We ran DFT (r2SCAN) on NbTa2W3 (Cmm2) and found that its electron-phonon coupling constant λ is 0.528 and its electrons' mean free path at 300 K is 7.767 nm.
When ruthenium diboride (Pmmn, #59) (under biaxial strain of +0.5% in the (010) plane) is calculated with DFT-PBEsol, the electron-phonon coupling constant λ is 0.404 and the electrons' mean free path at 300 K is 7.764 nm. Measurements on unstrained RuB2 (Pmmn) find an electron–phonon coupling constant of 0.45 (polycrystal, by McMillan's formula, McMillan formula).